Simulation summary

* orthorhombic CaB₂O₄(001) covered by cubic CuI(110): r²SCAN+rVV10 with HSE06 band edges band offset VBM(CuI) − VBM(CaB₂O₄) 2.66 eV, band offset CBM(CuI) − CBM(CaB₂O₄) -2.00 eV
* YBiP₂O₈ [I4̄m2, tetragonal], F atom occupying an O lattice site (F_{O}), 8i, frac. coords. 0.17 0 0.66, growth conditions minimizing the defect's E_form: r²SCAN with HSE06 band edges (remark: further charges may be stable) energy of defect formation with the Fermi level at the gap centre 0.96 eV
* NaLiSnF6 [P-31c]: r²SCAN dNN(Sn–F) 1.98 Å, dNN(Li–F) 2.03 Å, dNN(Na–F) 2.32 Å
* zirconium tungstate [P3̄m1, trigonal]: r²SCAN+rVV10 and r²SCAN electron Fröhlich parameter αe 2.33, Eb (electron polaron) 177 meV, electron polaron effective mass 1.5 m_e, hole Fröhlich coupling constant 4.80, stabilisation energy of the hole polaron 383 meV, mean energy of the longitudinal polar phonons 74 meV
* I-43d Sc4C3(100) on I4/mmm SrO2(001): r²SCAN+rVV10 work of separation 4.86 J m⁻², minimum interfacial distance 1.39 Å, dipole potential step across the interface -0.0104 eV
* Pt₂KRbO₄ [Amm2, orthorhombic]: r²SCAN average Bader charge of Rb 0.86 e, average Bader charge of K 0.87 e, average Bader charge of Pt 1.04 e, average Bader charge of O -0.96 e
* Sn₂Hf₂SeS [P4mm, tetragonal]: LDA minimum optical phonon frequency ω_min at the Γ point (imaginary modes negative) 67.37 cm^-1
* Pt₂Hf₂Y [I4/mmm, tetragonal]: r²SCAN compression modulus 135 GPa
* Pu₂YF₈ [C2/m, monoclinic]: r²SCAN+U mean atomic volume 16.9 Å3/atom
* Np₃ScNa₄N₈ [C2/m, monoclinic]: r²SCAN net spin moment with SOC 1.78 μB per formula unit
* SnCaF₄ [P4/mmm, tetragonal], tin-119 Mössbauer spectra: r²SCAN Sn isomer shift relative to CaSnO₃ or SnO₂ 4.71 mm/s, Sn Mössbauer ΔEQ 0.08 mm/s, principal component of the electric field gradient at the tin site -0.92 ×10²¹ V/m², quadrupole asymmetry parameter for tin 0.00
* MAX-phase InZr₂N, Ni at infinite dilution: r²SCAN (remark: it replaces In) ΔH_soln (at solute saturation) 1.49 eV, ΔV on adding the solute -5.6 Å³ per solute atom, impurity moment μ_imp 0.2 μ_B
* NpPrO₄ [R3̄m, rhombohedral]: r²SCAN electron effective mass for density of states calculations 4.3 m_e, effective DOS Nc (T = 300 K) 2.3e+20 cm^-3, energy separation to the next conduction band of the same spin 0.14 eV, spin splitting between the conduction band edges 0.68 eV, valence-band hole effective mass 2.0 m_e, m*_DOS,h 1.3 m_e
* nickel dibromide [R3̄m, rhombohedral]: r²SCAN+U+rVV10 electron effective mass for density of states calculations 12 m_e, effective DOS Nc (T = 300 K) 1.1e+21 cm^-3, energy separation to the next conduction band of the same spin 0.13 eV, valence-band hole effective mass 2.2 m_e, m*_DOS,h 5.4 m_e, valence-band effective DOS at room temperature 3.1e+20 cm^-3
* Bi₂ScEr [P3̄m1, trigonal], (101̄0) surface: RPBE ΔE_ads of undissociated NH₃ at the RPBE level -0.90 eV
* Ti₂Na₂Sb₂O [I4/mmm, tetragonal]: PBEsol lattice parameter a 4.088 Å, c 16.700 Å [expt.: a = 4.153, c = 16.56 Å (diffraction)]
* ZrTiPd [P4/nmm], -0.8% biaxial strain in the (001) plane: r²SCAN mean density of states in a window of roughly ±0.2 eV centred on EF 0.846 states/eV per atom, total energy per atom referenced to zero strain 0.982 meV per atom, average of the two in-plane principal stresses (tension taken as positive) -0.661 GPa
* Sr₂SbH [P4/nmm, tetragonal]: r²SCAN+rVV10 avg. on-site spring constant k of Sr 69 N/m, avg. on-site spring constant k of Sb 68 N/m, avg. on-site spring constant k of H 43 N/m
* Y₂C₂Se [C2/c, monoclinic]: r²SCAN average volume of yttrium atoms by Bader partitioning 14.8 Å3, average volume of carbon atoms by Bader partitioning 14.7 Å3, average volume of selenium atoms by Bader partitioning 32.5 Å3
* LaRh₃/AlGaN₂(0001) metal-semiconductor junction: r²SCAN with HSE06 band edges (remark: this method failed its lab check) n-SBH 1.62 eV, p-SBH 2.56 eV
* Pt₂MgBa₂ [Immm, orthorhombic]: r²SCAN DOS at EF with SOC 0.57 per eV per atom
* BaLa3Mg4 [Pmmm]: r²SCAN (ρλ)_max (worst transport axis) 31.2 ×10⁻¹⁶ Ω m²
* Co₄Fe₃ [R3̄m, rhombohedral]: r²SCAN (remark: metallic, and in good metals electrons carry most of the heat) B/G ratio 1.70, speed of sound (longitudinal) 6.51 km/s, shear wave velocity 3.74 km/s, mean sound speed 4.15 km/s, Debye characteristic temperature 551 K, lower limit of lattice thermal conductivity 1.5 W m-1 K-1
* stannite copper cadmium tin selenide [I4̄2m, tetragonal], W atom occupying a Cu lattice site (W_{Cu}), 1 of 8 replaced: r²SCAN ΔE_sub 3.38 eV